[r²SCAN+U] cesium nickel fluoride CsNiF₆ (#2): average volume per atom = 16.1 A^3/atom
[r²SCAN+U] CaYMn2O6 (Pmc21): average volume per atom = 10.8 A^3/atom
[DFT-LDA] AgPtAu₂ intermetallic (#187): average volume per atom = 16.0 A^3/atom
[r2SCAN meta-GGA] lithium hydrosulfide (#129): average volume per atom = 17.1 A^3/atom; vs experiment: LiHS (Ama2): volume = 15.90 Å³/atom (diffraction)
[r²SCAN+rVV10] pyrochlore RuPbO₃, nonmagnetic calculation: average volume per atom = 13.2 A^3/atom
[DFT (PBE)] α-Ti (P63/mmc): average volume per atom = 17.4 A^3/atom; vs experiment: volume = 17.66 Å³/atom (diffraction)
[r2SCAN meta-GGA] CoCu intermetallic (#123): average volume per atom = 11.2 A^3/atom
[DFT (PBE)] IrPd intermetallic (#123): average volume per atom = 14.8 A^3/atom